{"formula": "SnCrBiO₆", "sg": "P4₂nm, tetragonal", "case": "at 600 K", "xc": "r2SCAN+U", "lattice thermal conductivity [W/(m K)]": 8.9, "isotopically pure lattice thermal conductivity [W/(m K)]": 9.0, "lattice thermal conductivity in 100 nm grains [W/(m K)]": 5.8, "lattice thermal diffusivity [mm²/s]": 2.8, "isochoric heat capacity [MJ/(m³ K)]": 3.21, "heat capacity weighted anharmonic linewidth percent of frequency": 2.0}
{"formula": "ilmenite-type TlSbO3", "sg": "R-3", "case": "at 300 K", "xc": "r2SCAN+rVV10", "lattice thermal conductivity (a) [W/(m K)]": 4.8, "lattice thermal conductivity (b) [W/(m K)]": 4.8, "lattice thermal conductivity (c) [W/(m K)]": 0.76}
{"formula": "CrCa₂SbO₆", "sg": "P2₁/m, monoclinic", "case": "at 300 K", "xc": "r2SCAN+U", "lattice thermal conductivity (a) [W/(m K)]": 6.4, "lattice thermal conductivity (b) [W/(m K)]": 7.8, "lattice thermal conductivity (c) [W/(m K)]": 6.7}
{"formula": "GaLaTeO₆", "sg": "P3̄1c, trigonal", "case": "at 600 K", "xc": "r2SCAN meta-GGA", "lattice thermal conductivity (a) [W/(m K)]": 3.9, "lattice thermal conductivity (b) [W/(m K)]": 3.9, "lattice thermal conductivity (c) [W/(m K)]": 3.0}
{"formula": "Ga2SeS2", "sg": "I41md", "case": "at 600 K", "xc": "r2SCAN+rVV10", "lattice thermal conductivity (a) [W/(m K)]": 1.9, "lattice thermal conductivity (b) [W/(m K)]": 1.9, "lattice thermal conductivity (c) [W/(m K)]": 1.8}
{"formula": "Ba3CoNb2O9", "sg": "P-3m1", "case": "at 300 K", "xc": "r2SCAN+U", "lattice thermal conductivity [W/(m K)]": 4.7, "isotopically pure lattice thermal conductivity [W/(m K)]": 4.7, "lattice thermal conductivity in 100 nm grains [W/(m K)]": 3.5, "lattice thermal diffusivity [mm²/s]": 1.9, "isochoric heat capacity [MJ/(m³ K)]": 2.47, "heat capacity weighted anharmonic linewidth percent of frequency": 2.2}
{"formula": "Sc₇BCl₁₂", "sg": "R3, rhombohedral", "case": "at 600 K", "xc": "r2SCAN meta-GGA", "lattice thermal conductivity (a) [W/(m K)]": 1.1, "lattice thermal conductivity (b) [W/(m K)]": 1.1, "lattice thermal conductivity (c) [W/(m K)]": 1.3}
{"formula": "RhGaO₃", "sg": "R3̄, rhombohedral", "case": "at 600 K", "xc": "r2SCAN meta-GGA", "lattice thermal conductivity [W/(m K)]": 8.5, "isotopically pure lattice thermal conductivity [W/(m K)]": 8.5, "lattice thermal conductivity in 100 nm grains [W/(m K)]": 5.8, "lattice thermal diffusivity [mm²/s]": 2.3, "isochoric heat capacity [MJ/(m³ K)]": 3.73, "heat capacity weighted anharmonic linewidth percent of frequency": 2.8}
{"formula": "Sr2Mg2P3", "sg": "C2/m", "case": "at 600 K", "xc": "r2SCAN meta-GGA", "lattice thermal conductivity [W/(m K)]": 1.7, "isotopically pure lattice thermal conductivity [W/(m K)]": 1.7, "lattice thermal conductivity in 100 nm grains [W/(m K)]": 1.4, "lattice thermal diffusivity [mm²/s]": 1.0, "isochoric heat capacity [MJ/(m³ K)]": 1.68, "heat capacity weighted anharmonic linewidth percent of frequency": 3.7}
{"formula": "NbLa₂LiO₆", "sg": "P2₁/c, monoclinic", "case": "at 300 K", "xc": "r2SCAN meta-GGA", "lattice thermal conductivity [W/(m K)]": 2.0, "isotopically pure lattice thermal conductivity [W/(m K)]": 2.0, "lattice thermal conductivity in 100 nm grains [W/(m K)]": 1.7, "lattice thermal diffusivity [mm²/s]": 0.77, "isochoric heat capacity [MJ/(m³ K)]": 2.60, "heat capacity weighted anharmonic linewidth percent of frequency": 5.4}
{"formula": "PtNiF₆", "sg": "R3̄, rhombohedral", "case": "at 300 K", "xc": "r2SCAN+U", "lattice thermal conductivity [W/(m K)]": 11, "isotopically pure lattice thermal conductivity [W/(m K)]": 11, "lattice thermal conductivity in 100 nm grains [W/(m K)]": 7.6, "lattice thermal diffusivity [mm²/s]": 4.0, "isochoric heat capacity [MJ/(m³ K)]": 2.80, "heat capacity weighted anharmonic linewidth percent of frequency": 2.2}
{"formula": "9R-MnBaO₃", "case": "at 300 K", "xc": "r2SCAN+U", "lattice thermal conductivity (a) [W/(m K)]": 5.9, "lattice thermal conductivity (b) [W/(m K)]": 5.9, "lattice thermal conductivity (c) [W/(m K)]": 7.1}
{"formula": "SnMnCa", "sg": "P4/nmm, tetragonal", "case": "at 300 K", "xc": "r2SCAN meta-GGA", "lattice thermal conductivity [W/(m K)]": 4.4, "isotopically pure lattice thermal conductivity [W/(m K)]": 4.5, "lattice thermal conductivity in 100 nm grains [W/(m K)]": 2.9, "lattice thermal diffusivity [mm²/s]": 2.8, "isochoric heat capacity [MJ/(m³ K)]": 1.58, "heat capacity weighted anharmonic linewidth percent of frequency": 0.91}
{"formula": "LaS2", "sg": "Pnma", "case": "at 600 K", "xc": "r2SCAN meta-GGA", "lattice thermal conductivity [W/(m K)]": 1.5, "isotopically pure lattice thermal conductivity [W/(m K)]": 1.5, "lattice thermal conductivity in 100 nm grains [W/(m K)]": 1.3, "lattice thermal diffusivity [mm²/s]": 0.85, "isochoric heat capacity [MJ/(m³ K)]": 1.74, "heat capacity weighted anharmonic linewidth percent of frequency": 4.1}
{"formula": "rhombohedral YOF", "case": "at 300 K", "xc": "r2SCAN meta-GGA", "lattice thermal conductivity [W/(m K)]": 7.6, "isotopically pure lattice thermal conductivity [W/(m K)]": 7.6, "lattice thermal conductivity in 100 nm grains [W/(m K)]": 5.5, "lattice thermal diffusivity [mm²/s]": 2.9, "isochoric heat capacity [MJ/(m³ K)]": 2.61, "heat capacity weighted anharmonic linewidth percent of frequency": 2.6}
{"formula": "TiMn₃Ba₄O₁₂", "sg": "R3̄m, rhombohedral", "case": "at 600 K", "xc": "r2SCAN+U", "lattice thermal conductivity [W/(m K)]": 2.9, "isotopically pure lattice thermal conductivity [W/(m K)]": 2.9, "lattice thermal conductivity in 100 nm grains [W/(m K)]": 2.4, "lattice thermal diffusivity [mm²/s]": 0.96, "isochoric heat capacity [MJ/(m³ K)]": 3.01, "heat capacity weighted anharmonic linewidth percent of frequency": 4.3}
{"formula": "Ti₃O₃N₂", "sg": "Cmcm, orthorhombic", "case": "at 300 K", "xc": "r2SCAN meta-GGA", "lattice thermal conductivity [W/(m K)]": 10, "isotopically pure lattice thermal conductivity [W/(m K)]": 10, "lattice thermal conductivity in 100 nm grains [W/(m K)]": 6.0, "lattice thermal diffusivity [mm²/s]": 3.8, "isochoric heat capacity [MJ/(m³ K)]": 2.61, "heat capacity weighted anharmonic linewidth percent of frequency": 2.8}
{"formula": "příbramite (CuSbSe2)", "sg": "Pnma", "case": "at 300 K", "observed": "thermal conductivity = 1.49 W/(m K) (300 K)", "xc": "r2SCAN+rVV10", "lattice thermal conductivity [W/(m K)]": 1.7, "isotopically pure lattice thermal conductivity [W/(m K)]": 1.7, "lattice thermal conductivity in 100 nm grains [W/(m K)]": 1.1, "lattice thermal diffusivity [mm²/s]": 1.0, "isochoric heat capacity [MJ/(m³ K)]": 1.70, "heat capacity weighted anharmonic linewidth percent of frequency": 4.6}
{"formula": "HfRhCa₂O₆", "sg": "P2₁/c, monoclinic", "case": "at 300 K", "xc": "r2SCAN meta-GGA", "lattice thermal conductivity (a) [W/(m K)]": 5.4, "lattice thermal conductivity (b) [W/(m K)]": 5.5, "lattice thermal conductivity (c) [W/(m K)]": 5.9}
{"formula": "Ho₂SiO₄S", "sg": "Pbcm, orthorhombic", "case": "at 600 K", "xc": "r2SCAN meta-GGA", "lattice thermal conductivity (a) [W/(m K)]": 1.6, "lattice thermal conductivity (b) [W/(m K)]": 2.7, "lattice thermal conductivity (c) [W/(m K)]": 1.6}
{"formula": "MgCu₂SiSe₃S", "sg": "Cm, monoclinic", "case": "at 600 K", "xc": "r2SCAN meta-GGA", "lattice thermal conductivity [W/(m K)]": 2.1, "isotopically pure lattice thermal conductivity [W/(m K)]": 2.1, "lattice thermal conductivity in 100 nm grains [W/(m K)]": 1.3, "lattice thermal diffusivity [mm²/s]": 1.1, "isochoric heat capacity [MJ/(m³ K)]": 1.92, "heat capacity weighted anharmonic linewidth percent of frequency": 6.4}
{"formula": "FeZn₂SbO₆", "sg": "R3, rhombohedral", "case": "at 300 K", "xc": "r2SCAN+U", "lattice thermal conductivity (a) [W/(m K)]": 5.7, "lattice thermal conductivity (b) [W/(m K)]": 5.7, "lattice thermal conductivity (c) [W/(m K)]": 6.1}
{"formula": "Sr2Fe2O5", "sg": "Ima2", "case": "at 300 K", "xc": "r2SCAN+U", "lattice thermal conductivity (a) [W/(m K)]": 2.0, "lattice thermal conductivity (b) [W/(m K)]": 2.1, "lattice thermal conductivity (c) [W/(m K)]": 2.4}
{"formula": "botallackite (Cu₂O₃H₃Cl)", "case": "at 300 K", "xc": "r2SCAN+rVV10", "lattice thermal conductivity [W/(m K)]": 4.5, "isotopically pure lattice thermal conductivity [W/(m K)]": 4.6, "lattice thermal conductivity in 100 nm grains [W/(m K)]": 3.5, "lattice thermal diffusivity [mm²/s]": 1.9, "isochoric heat capacity [MJ/(m³ K)]": 2.43}